Computed values

1. SiC (silicon carbide) in #156, (11-20) biaxial strain, ε = +3%: PET-OMAD-S (machine-learned potential) atomic volume 10.9 Å3/atom [observed: unstrained SiC (27-layer polytype, R3m): volume 10.34 Å³/atom (diffraction)]
2. MgSrRh4 in #216: HSE12+SOC calculated electronic band gap 0.00 eV
3. C9H8BrNO2 in #2, pressure: 8 GPa: r2SCAN+D4 hole effective mass (harmonic mean over directions) 0.726 m_0
4. MnPd6Zn3 in #11: r2SCAN meta-GGA principal EFG component Vzz at the Mn site -0.47 ×10²¹ V/m², EFG asymmetry parameter η at the Mn site 0.41, unsigned quadrupole coupling constant (QCC) of Mn 3.78 MHz, position of the highest-frequency peak in the manganese NQR spectrum 1.10 MHz
5. BaZnS2(101) slab in #62, Zn termination above Ba: r2SCAN+rVV10 occupied surface-state energy relative to the VBM 0.25 eV, mean tensile surface stress (τ11 + τ22)/2 -0.1 N/m
6. Fe13O15 in #2: r2SCAN+U modulus of rigidity 67 GPa, E-modulus 175 GPa
7. fcc Cu(111) on rhombohedral UO2F2(0001): r2SCAN+rVV10 shortest interatomic distance across the interface 2.18 Å, interface dipole potential -1.42 eV
8. BaGdCo2O5 in P4/mmm, (001) surface, ending in Co over 2 O: r2SCAN meta-GGA vacuum work function 4.66 eV
9. Cu2TiSe3 in C2/m, Ce on Cu's site, site 4i at 0.04 0 0.16: r2SCAN with HSE06 band edges (remark: further charges may be stable) N_unpaired (q = +2) 1
10. SrCr2P2 in I4/mmm: r2SCAN meta-GGA average self-force constant of Sr 59 N/m, average self-force constant of Cr 160 N/m, average self-force constant of P 143 N/m
11. KPbCrCl6 in P312: r2SCAN+U+rVV10 principal EFG component Vzz at the Cr site 0.00 ×10²¹ V/m², principal EFG component Vzz at the Cl site 10.5 ×10²¹ V/m², EFG asymmetry parameter η at the Cl site 0.76, unsigned quadrupole coupling constant (QCC) of Cl 20.7 MHz, position of the highest-frequency peak in the chlorine NQR spectrum 11.3 MHz
12. C16H8Cl3Cu2N4S4Se4 in #2: r2SCAN+rVV10 electronic density of states at the Fermi level N(EF) 0.14 per eV per atom
13. EuAuIn4 in #63: r2SCAN meta-GGA D(EF) with spin-orbit interaction 0.38 per eV per atom
14. Zn2P in #12: HSE06 hybrid DFT calculated electronic band gap 0.00 eV
15. hexagonal vanadium diboride: r2SCAN meta-GGA atomic volume 7.8 Å3/atom [observed: volume 7.82 Å³/atom (diffraction)]
16. SrPd2Al in Pmmn: r2SCAN meta-GGA formation enthalpy -0.79 eV atom⁻¹